compound	unit cell volume (experimental) [Å³]
MgCd (Pmma, Z = 2, diffraction)	85.23
CaAgBi (P63mc, 6 atoms per cell, powder XRD)	156.3
InTb3C (cubic antiperovskite, Pm-3m, Z = 1)	119
Na2ZrSiO5 (P21/c, Z = 8, diffraction)	901.7
NiFeGe (MnGeNi type, hexagonal, P63/mmc, Z = 2)	70.98
BaZnO2 (P3121, Z = 3, diffraction)	204
Sm3Rh2 (R-3, hexagonal axes, Z = 9, diffraction)	1084
Cs2SnI2Cl2 (I4/mmm, Z = 2, single crystal, 293 K, single-crystal X-ray diffraction)	590.6